| Formula | Space group | System | Method | Remark | Average volume per atom [Å³/atom] | measured |
|---|---|---|---|---|---|---|
| SnSe | P6₃mc, No. 186 | - | PBEsol | - | 32.9 | SnSe (Fm-3m): volume = 27.27 Å³/atom (diffraction) |
| LaSr₄Ba | Amm2, No. 38 | - | PBEsol | - | 48.5 | - |
| C₅H₁₀N₂O₅ | C2/c, No. 15 | - | r2SCAN+rVV10 | - | 8.4 | volume = 8.90 Å³/atom (150 K, diffraction) |
| In₂Cu₉Zr | R3̄m, No. 166 | - | r2SCAN | - | 14.0 | - |
| TiIrSn | Cm | - | r2SCAN | - | 18.8 | - |
| FeIr₄ | R3̄m, No. 166 | - | PBEsol | doubtful: two programs disagree under PBEsol | 13.6 | - |
| Be₂ZnTe₃ | Cc, No. 9 | - | r2SCAN+rVV10 | - | 24.2 | - |
| Zr₃HfH₈ | I4/mmm, No. 139 | - | PET-OMAD-S (machine-learned potential) | - | 8.8 | - |
| PbRbCl₃ | R3̄, No. 148 | - | HSE06 | - | 37.2 | - |
| Pd₈Mn₂Y | C2/m, No. 12 | - | r2SCAN | - | 15.8 | - |
| SrBa₄Te₅ | R3̄m, No. 166 | - | PET-OMat-S (machine-learned potential) | - | 43.2 | - |
| NbHf₄N₄ | I4/m, No. 87 | at 10 GPa | PET-OMAD-S (machine-learned potential) | - | 11.8 | - |
| CuFeSb | R3m, No. 160 | - | r2SCAN | - | 16.7 | - |
| Sn₂Ge₂SeTe₃ | R3m, No. 160 | - | r2SCAN+rVV10 | - | 28.4 | - |
| Ag2HgAuF8 | P-1 | - | r2SCAN | - | 14.7 | - |
| Pb3P2Se6 | P-3 | +1% uniaxial strain along [1-100] | PBEsol | - | 27.9 | - |
| PuNp₃Rb₄Se₈ | R3̄m, No. 166 | - | r2SCAN+rVV10 | - | 31.9 | - |
| MnNbB₂ | Pnma, No. 62 | - | r2SCAN | - | 9.9 | - |
| InNi₂Nb | Fm3̄m, No. 225 | - | PBEsol | - | 14.2 | - |
| TiZrSi | P4/nmm, No. 129 | - | PBEsol | - | 17.2 | - |
| C₈H₁₂N₆O₆ | P2₁/c, No. 14 | - | r2SCAN+rVV10 | - | 8.8 | - |
| BiAg₃Se₄ | I4̄2m, No. 121 | - | PBEsol | - | 27.3 | - |
| TaYN₂ | P6₃/mmc, No. 194 | - | r2SCAN | - | 12.1 | - |
| Pb3SnS4 | R-3m | - | SevenNet-0 (machine-learned potential) | - | 26.6 | - |